Calculated properties

Formula; Space group; Case; Functional; Remark; Result; observed
tetragonal NiCu₂Zn; P4/mmm; -; r2SCAN meta-GGA; -; incompressibility 167 GPa; -
cubic Ba₂RuNbO₆; Fm3̄m; -; r2SCAN meta-GGA; -; D(EF) 0.35 per eV per atom; -
In4P3As; P3m1; +2.4% uniaxial strain along [0001], other dimensions held; PET-MAD-S 1.6 (machine-learned potential); -; lowest q = 0 optical phonon frequency ν_opt (minus sign if imaginary) 43.08 1/cm; -
Nb₃Sn(110)/NaO(101̄0); -; -; r2SCAN+rVV10 with HSE06 band edges; this method failed a lab check: a barrier's change between two metals on one substrate; "ΦBn 0.635 eV; ΦBp 3.34 eV"; -
RbScO2; R-3m; -; r2SCAN meta-GGA; -; "square root of the per-axis mean-square displacement (MSD) of Rb at 0 K 0.043 Å; square root of the per-axis mean-square displacement (MSD) of Sc at 0 K 0.041 Å; square root of the per-axis mean-square displacement (MSD) of O at 0 K 0.056 Å"; -
Rb2ZnAsH; P21/m; (010) surface, 8.4 Å film; DFT (PBEsol); -; VBM depth below vacuum 2.5 eV; -
tetragonal NbMnGa₂; P4/mmm; -; r2SCAN meta-GGA; -; "elastic tensor component C11 199 GPa; elastic tensor component C12 83.6 GPa; elastic tensor component C13 105 GPa; elastic tensor component C33 201 GPa; elastic tensor component C44 97.0 GPa; elastic tensor component C66 86.4 GPa"; -
rorisite (CaClF); P4/nmm; -; r2SCAN meta-GGA; -; volume per atom 17 Å³/atom; volume = 17.23 Å³/atom (diffraction)
triclinic C₃₂H₃₀CoN₂O₁₀; P1̄; -; r2SCAN+rVV10; -; "elastic tensor component C24 -3.9 GPa; elastic tensor component C25 -0.7 GPa; elastic tensor component C26 -2.5 GPa; elastic tensor component C34 -8.2 GPa; elastic tensor component C35 -0.8 GPa; elastic tensor component C36 -4.1 GPa"; -
tetragonal Sc₃FeRu₄; P4/mmm; -; r2SCAN meta-GGA; -; incompressibility 164 GPa; -
monoclinic SrCo₂O₄; P2₁/m; -; r2SCAN+U; -; "mean Sr Bader volume 16.4 Å³; mean Co Bader volume 7.2 Å³; mean O Bader volume 11.6 Å³"; -
Ba3Ta2S8; R-3m; -; r2SCAN+rVV10; -; "electron occupation of the 5p subshell per barium atom 6.0; band center ε_5p − E_VBM of occupied Ba states -12.35 eV; electron occupation of the 5d subshell per tantalum atom 3.7; electron occupation of the 3p subshell per sulfur atom 4.9; band center ε_3p − E_VBM of occupied S states -1.91 eV"; -